With r²SCAN+rVV10, we obtain for a-GeSeS (atomic ratio Ge:Se:S = 38:54:8) (remark: a learned potential made the glass; its conductivities tend to be high) an amorphous limit of thermal conductivity (Cahill–Pohl) at 300 K of 0.32 W/(m K), a high-temperature minimum thermal conductivity (Cahill model) of 0.33 W/(m K), a v_L of 2.59 km/s and a transverse sound velocity v_t of 1.45 km/s.
With DFT-r2SCAN, we obtain for La2Pt3Ge4Si [P-4m2] a density of states at the Fermi level of 0.35 per eV per atom.
Calculations on Rh2NiBa [R3m, #160] with DFT-r2SCAN yield a mean atomic volume of 22.3 Å^3/atom.
Calculations on amorphous Si90La10 oxide with DFT-HSE06 (remark: a learned potential made the glass) yield a computed band gap (tail states included) of 5.941 eV.
Calculations on V4MgO8 [Imm2, #44] with r²SCAN+U yield a crystal density of 4.06 g/cm3 and an E_compound − E_competing phases of 83 meV per atom.
Calculations on a hydrogen interstitial defect in SnBiBS4 [P21, #4] (Δμ at the growth limit of lowest defect ΔH_f) with r²SCAN+rVV10 with HSE06 band edges yield a defect formation enthalpy with the Fermi energy at midgap of 1.16 eV.
Calculations on MgLiSb [P63mc, #186] with DFT-HSE06 yield a computed band-gap energy of 1.61 eV.
With DFT-r2SCAN, we obtain for AlOF [Pnma, #62] a ΔE_hull of 35 meV per atom, a cohesive energy of 5.96 eV/atom and a crystal density of 3.33 g/cm3.
Calculations on Pnma SrZnO2(001) on P63/mmc BN(0001) with r²SCAN+rVV10 with HSE06 band edges yield an E_v(SrZnO2) - E_v(BN) of -0.425 eV and an E_c(SrZnO2) - E_c(BN) of -2.09 eV.
Calculations on SnSi2O6 [C222, #21] (ε_biax = +1.2% in the (001) plane) with DFT-r2SCAN yield a largest O–ligand distance in the first coordination shell of 1.616 Å and a strain component in the direction normal to (001) of -1.615 %.
Calculations on Ru2TiSi [Fm-3m] (at 300 K) with DFT-r2SCAN yield a size of cubic forces relative to harmonic forces in per cent for classical thermal motion of 10, a Γ_4ph as a percentage of Γ_total for heat-carrying phonons of 5 and a percentage of lattice thermal conductivity from wave-like tunnelling of 1.
When BaF2 (Fm-3m) is measured, the volume is 19.86 Å³/atom (diffraction). Calculations on orthorhombic BaF2 [Pnma] with DFT-r2SCAN yield a mean atomic volume of 17.9 Å^3/atom.
Calculations on a film of La2O3(110) (Ia-3) on Si(110) (Fd-3m) with r²SCAN+rVV10 yield a work of separation W_sep of 1.95 J/m², a minimum interfacial distance of 1.70 Å and a dipole-induced potential shift at the interface of -3.75 eV.
With SevenNet-0 (machine-learned potential), we obtain for CuSr2O2Se [P4/mmm, #123] a maximum phonon frequency at Γ (simulation cell) of 509.3 cm^-1.
Calculations on Ir3ScB [Pm-3m, #221] with Ziman's formula (on r²SCAN's electron-phonon coupling, with PBEsol's spin-orbit correction) yield a phonon-limited TCR at 300 K (r2SCAN, including any SOC correction) of 0.351 % per K.
With DFT-PBEsol, we obtain for WZnSrO5 [C2/c, #15] (remark: doubtful) a CBM effective mass of 1.51 m₀.
With r²SCAN shifted to the HSE06 gap, we obtain for RhTlRbF6 [P312, #149] a refractive index in the long-wavelength limit of 2.92, a high-frequency dielectric constant of 8.52, a static electronic birefringence of 1.663, a Δn at 589 nm of 1.124 and an absorption threshold for vertical transitions at α = 1 μm⁻¹ of 0.93 eV.
Calculations on Nb2MgO4 [Pbcm, #57] with DFT-r2SCAN (remark: has imaginary modes; without LO-TO splitting) yield a top zone-centre optical mode of 728 cm^-1.
Calculations on CoFeMnTa [F-43m, #216] with r²SCAN+SOC yield a total spin magnetisation (μ₀M_spin) of 1.14 T.
Calculations on SnPb2Si13 [P-42m] with DFT (LDA) (remark: doubtful: it includes the strain energy of another functional's geometry) yield an enthalpy of formation of 0.19 eV/atom.
With DFT (LDA), we obtain for Fe2SrP4 [I4/mmm, #139] a D(E) averaged from about 0.4 eV below to about 0.4 eV above E_F of 0.574 states/eV per atom.
Calculations on HoB4 [P4/mbm, #127] with DFT-r2SCAN yield an ω_p of 3.40 eV, a Fermi-surface rms average of v_F of 6.83 ×10⁵ m/s, a product of resistivity and mean free path of 30.7 ×10⁻¹⁶ Ω m², a lowest free-carrier plasma energy of 2.97 eV, an ω_p,max of 4.12 eV and a ρ_0λ along the best axis of 21.0 ×10⁻¹⁶ Ω m².
With DFT-r2SCAN, we obtain for Ti3La2O9 [I23, #197] a mean atomic volume of 13.3 Å^3/atom.
With DFT-HSE06, we obtain for TiMnLaSrO6 [Pc, #7] a computed minimum direct band gap of 2.61 eV.